Computed values

formula & symmetry & case & observed & method & remark & result \\
\hline
magnesium orthogermanate (Mg$_2$GeO$_4$) & #122 & - & Mg2GeO4 (Fd-3m): highest zone-centre phonon 777 cm⁻¹ (powder, Raman) & rigid-ion Morse (force field) & without LO-TO splitting & highest zone-center phonon frequency 873 cm⁻¹ \\
Sc3Ni4Si4 & Immm & - & - & r2SCAN meta-GGA & - & volume 14.1 Å³ per atom \\
V-Mo-Co-Pt compound VMoCoPt & #47 & - & - & r2SCAN meta-GGA & - & quadrupole coupling size (Mo) 0.824 MHz; highest NQR line (Mo) 0.245 MHz; field gradient Vzz (Co) 0.77 ×10²¹ V/m²; quadrupole coupling size (Co) 7.83 MHz \\
iron metagermanate (FeGeO$_3$) & #63 & - & FeGeO3 (C2/c): volume 11.36 Å³/atom (diffraction) & CHGNet 0.3.0 (machine-learned potential) & - & volume 9.9 Å³ per atom \\
2H-MoTe2 & P63/mmc & - & electronic permittivity 8.4 (2H, along c, 77 K, derived from reflectance at 1.6 um, liquid-nitrogen temperature), refractive index 3.3 (2H, at 1550 nm, along c, spectroscopic ellipsometry), size of the birefringence 1.54 (roughly, negative, for light of 1,550 nm, by spectroscopic ellipsometry, on exfoliated multilayer flakes) & r²SCAN and r²SCAN+rVV10 & - & electronic permittivity 15.5; ionic permittivity 1.12; refractive index 3.93; birefringence 1.380; reflectance below the gap 0.353; electronic polarisability 15.2 Å³ per formula unit \\
CaNi4Ga8 & I4/mmm & - & - & r2SCAN meta-GGA & - & wavelength (dip in reflectance) 550 nm; reflectance (dip in reflectance) 49 % \\
InAl$_7$N$_5$AsP$_2$ & #6 & +2% uniaxial strain parallel to [010] & - & PET-OMAD-S (machine-learned potential) & without LO-TO splitting & highest zone-center phonon frequency 716 cm⁻¹ \\
manganese distannide (MnSn$_2$) & #140 & (110) facet, slab: large & - & learned potential, on a structure that it relaxed and DFT didn't & - & adsorption energy of O by a learned potential, on a structure that it relaxed and DFT didn't -0.266 eV \\